formula	space group	case	theory	result	experiment
CuCrAsO6	P42nm	-	r2SCAN+U	bulk modulus 226 GPa	-
lutetium tantalate	I41/a	-	GGA-PBEsol	volume 11.7 Å³ per atom	LuTaO4 (P2/c): volume 11.92 Å³/atom (diffraction)
AuMgBi	P3m1	-	PET-OMat-S (machine-learned potential)	formation energy -0.17 eV per atom	-
ZnCdSn2P3As	P1	under biaxial strain of -1% in the (001) plane	GGA-PBEsol	lowest optical phonon at the zone centre (negative if imaginary) 59.77 cm⁻¹	-